First-principles data

Task: estimate the PBEsol+DMFT result for Y2Ru2Zn (Immm).
Answer: γ 13.190 mJ/(mol K²)

Q: What does PBEsol+DMFT give for FeAsSb (P2/m)?
A: The γ is 7.461 mJ/(mol K²).

Task: estimate the PBEsol+DMFT result for NbVAl (Imma).
Answer: γ 8.595 mJ/(mol K²)

Task: estimate the PBEsol+DMFT result for Mo2TaV3C4 (P-3m1).
Answer: γ 14.82 mJ/(mol K²)

Task: estimate the PBEsol+DMFT result for Mn2B (I4/mcm) (-1.5% equibiaxial strain in (001)).
Answer: γ 7.512 mJ/(mol K²)
Measurements on unstrained Mn2B (phase not stated) find a Sommerfeld coefficient of 13.761 mJ/(mol K²).

Q: What does PBEsol+DMFT give for the (001) face of NiBi2O6 (P4_2/mnm) (19.5 Å slab)?
A: The γ is 23.292 mJ/(mol K²).

Task: estimate the PBEsol+DMFT result for B2 VRu (Pm-3m).
Answer: γ 10.110 mJ/(mol K²)

Q: What does PBEsol+DMFT give for the (110) face of TaNb4CN4 (I4mm) (6.6 Å slab)?
A: The γ is 11.66 mJ/(mol K²).

Task: estimate the PBEsol+DMFT result for B20 CoSi (uniaxial strain ε = -1.2% along [110]).
Answer: γ 0.960 mJ/(mol K²)
Measurements on unstrained CoSi (B20, P213) find a Sommerfeld coefficient of 1.1 mJ/(mol K²).

Q: What does PBEsol+DMFT give for PtNi5Sn2 (I4/mmm)?
A: The γ is 12.520 mJ/(mol K²).

Task: estimate the PBEsol+DMFT result for TaNb5Al7 (R3m).
Answer: γ 24.74 mJ/(mol K²)

Task: estimate the PBEsol+DMFT result for Fe4Al3Ge (P4/mmm).
Answer: γ 37.072 mJ/(mol K²)

Q: What does PBEsol+DMFT give for Pd4Pt4Sn (I4/mmm)?
A: The γ is 26.406 mJ/(mol K²).

Task: estimate the PBEsol+DMFT result for YFe2Al2 (I4/mmm).
Answer: γ 62.10 mJ/(mol K²)

Task: estimate the PBEsol+DMFT result for Zr2NbB4 (Immm).
Answer: γ 6.027 mJ/(mol K²)

Task: estimate the PBEsol+DMFT result for SrMoO3 (Imma).
Answer: γ 6.005 mJ/(mol K²)
Experiment gives SrMoO3 (Imma) a Sommerfeld coefficient of 7.9 mJ/(mol K²) (roughly, from the heat capacity, on single crystals).

Q: What does PBEsol+DMFT give for ZrNi2Si (P6_3/mmc)?
A: The γ is 9.264 mJ/(mol K²).

Task: estimate the PBEsol+DMFT result for the (110) face of Sc3RhCo2 (P4/mmm) (8.8 Å slab).
Answer: γ 18.456 mJ/(mol K²)

Task: estimate the PBEsol+DMFT result for NbIr3Al2 (P4/mmm).
Answer: γ 4.332 mJ/(mol K²)

Task: estimate the PBEsol+DMFT result for MgCo2BiO6 (R3) (-2% equibiaxial strain in (0001)).
Answer: γ 13.51 mJ/(mol K²)

Q: What does PBEsol+DMFT give for TiRhCoGa (F-43m) (remark: not the ground state)?
A: The γ is 17.280 mJ/(mol K²).

Q: What does PBEsol+DMFT give for HfNb5C3N3 (P3m1)?
A: The γ is 11.38 mJ/(mol K²).

Q: What does PBEsol+DMFT give for VWZr2C4 (R-3m) (using the VWTi2C4 cell parameters)?
A: The γ is 6.936 mJ/(mol K²).

Q: What does PBEsol+DMFT give for Pt2Ni2CuRu3 (Fmmm) (-1% biaxial strain in the (001) plane)?
A: The γ is 41.888 mJ/(mol K²).